1. MoP (P-6m2): MACE-MPA-0 (machine-learned potential) mean atomic volume 14.2 A^3/atom; vs measured: volume = 14.35 Å³/atom (diffraction)
2. Fe2GaMoO6 (iron gallium molybdenum oxide) (R3): r2SCAN+U mean atomic volume 10.5 A^3/atom